r2SCAN with HSE06 band edges run on double perovskite Ba2MgWO6 in Fm-3m, O vacancy (remark: further charges may be stable) finished: E_ZPL (hole capture, initial charge +1) = 3.18 eV, lattice relaxation energy for hole capture by the +1 charge state = 0.96 eV, ⟨ħω⟩ (h⁺ capture, initial q = +1) = 58 meV, lower bound on the HR factor for hole capture at charge +1 = 16.6, classical energy barrier for hole capture by multiphonon emission at charge +1 = 1.30 eV, vertical emission energy for radiative hole capture by the +1 state = 2.23 eV
r2SCAN with HSE06 band edges run on largely disordered Cd on amorphous HfO2 with 4.5 O/nm² between them (remark: a learned potential made the glass; doubtful) finished: Schottky barrier to the valence band = 3.082 eV
Boltzmann equation in r2SCAN+rVV10 run on hexagonal vanadium(II) sulfide in P6₃/mmc, no. 194, temperature: 300 finished: average frequency-normalised phonon linewidth at 300 K (Boltzmann transport, r2SCAN) = 0.79 %, relative coherence contribution to the lattice thermal conductivity at 300 K (BTE, r2SCAN) = 0.50 %
r2SCAN+rVV10 run on trigonal Sc₃BSe₆ in P31m, no. 157 finished: ΔH_f = -1.4 eV atom⁻¹
LC-ωPBE run on rhombohedral BeZnSe₂ in R3m, no. 160, uniaxial strain ε = +3% along [0001] finished: theoretical electronic band gap = 7.9 eV
HSEsol run on orthorhombic CaLiAuAl in Cmc2₁, no. 36 finished: theoretical electronic band gap = 0.0 eV
r2SCAN+rVV10 run on Cd2Sn2SbAs3 in C2, at 300 K finished: lattice heat conductivity = 5.4 W/mK, isotopically pure κ_ph = 5.5 W/mK, lattice thermal conductivity κ_L for 100 nm grains = 2.4 W/mK, thermal diffusivity of the lattice = 4.0 mm²/s, constant-volume volumetric heat capacity ρc_v = 1.35 MJ/(m³ K), heat-capacity-weighted relative anharmonic linewidth (% of phonon frequency) = 1.5
r2SCAN run on LaPd2Si2 in I4/mmm, neutral Pd vacancy, Pd-rich finished: unrelaxed defect formation energy = 2.08 eV, total moment difference (final − initial) = 0.0 μB
r2SCAN run on Yb2Ga in Pnma finished: density of states at the Fermi energy = 1.62 per eV per atom
r2SCAN+rVV10 run on monoclinic BaSiSe₃ in C2/m, no. 12 finished: bulk elastic modulus = 32 GPa
r2SCAN run on Hg5O4Cl2 in Ibam, (130) surface, ending in Cl over HgO2 finished: specific surface energy = 0.3 J m-2
r2SCAN with HSE06 band edges run on hexagonal digallium trisulfide, point defect O_S, 6a position (0.01, 0.67, 0.71), optimal growth conditions for forming this defect finished: E_form (E_F at midgap) = 0.52 eV
r2SCAN+D3(BJ) run on trigonal Zr₃S₂Se₂Te₂ in P-3m1, no. 164, under biaxial strain of +1% in the (0001) plane finished: mean atomic volume = 27 Å3/atom
r2SCAN run on orthorhombic Ti₁₁Rh₄Pd₉ in Cmmm, no. 65 finished: main component V_zz of the EFG tensor at Rh = 4.02 ×10²¹ V/m², (V_xx − V_yy)/V_zz at the Rh site = 0.32
HSE06 run on Ba4Fe in Pm-3m finished: softest optical mode frequency at q = 0 (negative if unstable) = 33.16 1/cm
r2SCAN+U run on triclinic ordered Sr₂FeW₀.₅Mo₀.₅O₆ in P-1, no. 2 finished: net spin moment = 0.0 μ_B/atom
MACE-MPA-0 (machine-learned potential) run on tetragonal PdCu₃ in I4/mmm, no. 139 finished: softest optical mode frequency at q = 0 (negative if unstable) = 131.7 1/cm
r2SCAN+rVV10 run on tetragonal Ag₂CdSiTe₄ in I-4, no. 82 finished: theoretical electronic band gap = 1.0 eV
r2SCAN+D3(BJ) run on rhombohedral magnesium scandium sulfide in R-3m, no. 166 finished: stiffness matrix element C13 = 34.00 GPa, stiffness matrix element C33 = 35.31 GPa, stiffness matrix element C44 = 8.48 GPa, Voigt-Reuss-Hill Poisson ratio ν_VRH = 0.375
r2SCAN run on cubic elemental barium in Im-3m, no. 229 finished: volumetric mass density = 3.51 g/cm³, decomposition energy (negative if stable) = 0 meV per atom; vs experimental value: density = 3.59 g/cm³ (bcc, 293 K, X-ray diffraction)
revTPSS run on rhombohedral ordered Cd₀.₂₅Zn₀.₇₅Se in R3m, no. 160 finished: theoretical electronic band gap = 1.0 eV; vs experimental value: Cd0.25Zn0.75Se (alloy, F-43m): band gap = 2.46 eV (film, 15 K, photoluminescence)
r2SCAN+rVV10 run on rhombohedral TlSrSeCl in R3m, no. 160 finished: main component V_zz of the EFG tensor at Tl = -6.33 ×10²¹ V/m², (V_xx − V_yy)/V_zz at the Tl site = 0.00, main component V_zz of the EFG tensor at Sr = 1.84 ×10²¹ V/m², (V_xx − V_yy)/V_zz at the Sr site = 0.00, magnitude of the Sr quadrupole coupling constant = 13.6 MHz, maximum strontium nuclear quadrupole resonance (NQR) frequency = 2.27 MHz
Stillinger-Weber (force field) run on rhombohedral ordered Hg₀.₇₅Zn₀.₂₅Se in R3m, no. 160 finished: mean atomic volume = 27 Å3/atom
HSE06+SOC run on monoclinic Hf₃Pd₄As₄ in Pm, no. 6 finished: σ/τ (undoped, 300 K) = 21 ×10¹⁸ per Ω m s, σ/τ (undoped, 600 K) = 23 ×10¹⁸ per Ω m s, σ/τ (undoped, 900 K) = 25 ×10¹⁸ per Ω m s